First-principles data

DFT-PBEsol gives tetragonal TiZrMo2Si2 (I4mm, tetragonal) (at the lattice parameters of TiZrTa2Si2) a calculated VBM–CBM gap of 0.0 eV. Experimentally, AlP (F-43m) at ambient pressure has a band gap of 2.5 eV (4 K, excitonic edge of the indirect gap). DFT-PBEsol predicts that B8 aluminium phosphide (8 GPa) has a calculated VBM–CBM gap of 0.0 eV. TM predicts that C52H46Se4 (P-1) has a calculated VBM–CBM gap of 2.0 eV. DFT-r2SCAN predicts that Mg17Zn11Al (Cm) has a calculated VBM–CBM gap of 0.0 eV. HISS gives TaTiGe (P-62m) (on the lattice of ZrTiGe) a calculated VBM–CBM gap of 0.0 eV. DFT-PBEsol predicts that trigonal HfVMo2N4 (P3m1, trigonal) (ε_biax = +0.5% in the (0001) plane) has a calculated VBM–CBM gap of 0.0 eV. DFT-HSE06 gives a thin (0001)-oriented layer of CoNi3Cu2 (approx. thickness 12 Å, Ru instead of the outermost Ni) a calculated VBM–CBM gap of 0.0 eV. In experiments on LaWN3 (R3c), the band gap is 1.2 eV (powder). DFT-HSE06 gives LaWN3 (C2/c) a calculated VBM–CBM gap of 3.4 eV. HSE12s predicts that trigonal SnGeSSe3 (P3m1, trigonal) (ε_biax = +1.6% in the (0001) plane) has a calculated VBM–CBM gap of 0.7 eV. mTASK predicts that orthorhombic zirconium germanate (ZrGeO4) (Cmmm, orthorhombic) has a calculated VBM–CBM gap of 2.9 eV. HISS predicts that ZnSm2Y (P4mm) (on the lattice of MgSm2Y) has a calculated VBM–CBM gap of 0.0 eV. r2SCAN+rVV10 predicts that cubic Sc2TcNi (Fm-3m, cubic) has a calculated VBM–CBM gap of 0.0 eV. r2SCAN+U predicts that monoclinic Mn4CrO8 (C2/m, monoclinic) has a calculated VBM–CBM gap of 1.1 eV. DFT-HSE06 gives hexagonal trifluorophosphine (PF3) (P6_3, hexagonal) a calculated VBM–CBM gap of 6.9 eV. DFT-HSE06 predicts that Tl2Ti2O5 (C2/m) has a calculated VBM–CBM gap of 3.4 eV. DFT-HSE06 gives tetragonal TlMnBr2F (P4/mmm, tetragonal) a calculated VBM–CBM gap of 2.8 eV. DFT-HSE06 predicts that tetragonal Ca2FeO3Br (P4/nmm, tetragonal) has a calculated VBM–CBM gap of 3.9 eV. DFT-HSE06 predicts that orthorhombic MgB2C2 (Pnnm, orthorhombic) has a calculated VBM–CBM gap of 2.2 eV. DFT-r2SCAN predicts that InGa5BAs7 (R3m) (-1.5% uniaxial strain along [0001]) has a calculated VBM–CBM gap of 0.0 eV. DFT-HSE06 predicts that rhombohedral PbGe2I6 (R-3m, rhombohedral) has a calculated VBM–CBM gap of 2.5 eV. optB86b-vdW predicts that tetragonal CrMnAl2 (P4mm, tetragonal) has a calculated VBM–CBM gap of 0.0 eV. DFT-PBEsol gives orthorhombic Cd3Ag (Cmmm, orthorhombic) a calculated VBM–CBM gap of 0.0 eV. MGGAC predicts that monoclinic La4S2TeSeH4 (C2/m, monoclinic) (ε_biax = +0.75% in the (010) plane) has a calculated VBM–CBM gap of 2.6 eV. DFT-HSE06 predicts that tetragonal RbIn(PO4)(OH) (P4_32_12, tetragonal) has a calculated VBM–CBM gap of 5.4 eV. DFT-HSE06 gives C10H9NO6Zn (P-1) a calculated VBM–CBM gap of 4.6 eV. DFT-r2SCAN gives orthorhombic CaZn (Cmcm, orthorhombic) a calculated VBM–CBM gap of 0.0 eV. DFT-r2SCAN predicts that orthorhombic Ti3FeN (Cmcm, orthorhombic) has a calculated VBM–CBM gap of 0.0 eV. DFT-HSE06 predicts that rhombohedral silver orthophosphate (Ag3PO4) (R3c, rhombohedral) has a calculated VBM–CBM gap of 2.0 eV. Experimentally, unstrained Pt (Fm-3m) has a band gap of 0 eV (a metal, no gap). OFR2 predicts that face-centered cubic platinum ([001] axis strained uniaxially by +2%) has a calculated VBM–CBM gap of 0.0 eV. DFT-HSE06 gives orthorhombic Sc3InGaN5 (Imm2, orthorhombic) (ε_biax = -3% in the (001) plane) a calculated VBM–CBM gap of 1.9 eV. DFT-PBEsol gives monoclinic ZnCd3SSe2Te (Cm, monoclinic) ([010] axis strained uniaxially by +3%) a calculated VBM–CBM gap of 0.6 eV. DFT-HSE06 gives monoclinic CsTlNiBr4 (P2_1/m, monoclinic) a calculated VBM–CBM gap of 2.9 eV.